r²SCAN+SOC gives Rb2Zn2O3 [C2/m, monoclinic] a r2SCAN band gap with spin-orbit coupling of 2.01 eV.
PBEsol gives the (11-20) surface of Pb3CdTe4 [R-3m] (4.5 Å film) a surface electron affinity of 3.80 eV.
PBEsol predicts that TiGe2SiO8 [Cmmm, orthorhombic] has an enthalpy of formation of -2.32 eV atom⁻¹.
r2SCAN gives Cu2InGaO4 [P-3m1, trigonal] an elastic stiffness C11 of 201 GPa, an elastic stiffness C12 of 92.0 GPa, an elastic stiffness C13 of 111 GPa, an elastic stiffness C33 of 427 GPa, an elastic stiffness C44 of 24.5 GPa and an elastic stiffness C14 of -3.9 GPa.
rVV10 gives SrTaP2O8 [C2/m, monoclinic] (remark: doubtful: it includes the strain energy of another functional's geometry) an enthalpy of formation of -2.67 eV atom⁻¹.
r2SCAN predicts that GeSi35C36 [P3m1, trigonal] has a shear modulus μ of 201 GPa and an elastic modulus of 466 GPa.
r²SCAN with HSE06 band edges gives interstitial In in chalcopyrite CuInS2 [I-42d] (in the growth that favours it most) a defect formation energy ΔH_D,q (q = +2, E_F = E_V) of 1.66 eV, a defect formation energy ΔH_D,q (q = +1, E_F = E_V) of 2.40 eV and a defect formation energy ΔH_D,q (q = 0, E_F = E_V) of 3.58 eV.
When SrTaO2N (alloy, I4/mcm) is measured, the band gap is 2.16 eV (diffuse reflectance). r2SCAN predicts that SrTaO2N [Pc, monoclinic] has an E_g (r2SCAN, no SOC) of 1.96 eV.
r2SCAN predicts that Hf2RuAu [P4/mmm, tetragonal] has a color coordinate L* of 73, a colour parameter a* of 4, a CIELAB yellow-blue coordinate b* of 7 and a C* of 8.
HSE06 gives a nitrogen self-interstitial in Al–N–O glass (42.9 at.% Al, 14.3 at.% N and 42.9 at.% O) (mean over sites) (remark: this method failed its lab check in oxides; a learned potential made the glass) a trap level E_t − E_v (0/+1) of 1.68 eV, a trap depth E_c − E_t (0/+1) of 2.89 eV, a trap level E_t − E_v (-1/0) of 2.31 eV, a trap depth E_c − E_t (-1/0) of 2.26 eV, a trap level E_t − E_v (-2/-1) of 3.33 eV and a trap depth E_c − E_t (-2/-1) of 1.24 eV.
r²SCAN+D3(BJ) gives AgGaP2Se4S2 [C2, monoclinic] a cell volume per atom of 22.5 Å^3/atom.
HSE06 gives a nitrogen-for-oxygen substitution (next to 1 Bi) in KBa2BiO5 [Immm, orthorhombic] (1 in 20) a theoretical maximum bandgap in the neighbourhood of the Fermi energy of 2.568 eV, a theoretical electronic gap between occupied and empty levels of 2.568 eV, a total magnetization of the cell of 1 μ_B and a maximum site-projected spin moment of 0.780 μ_B.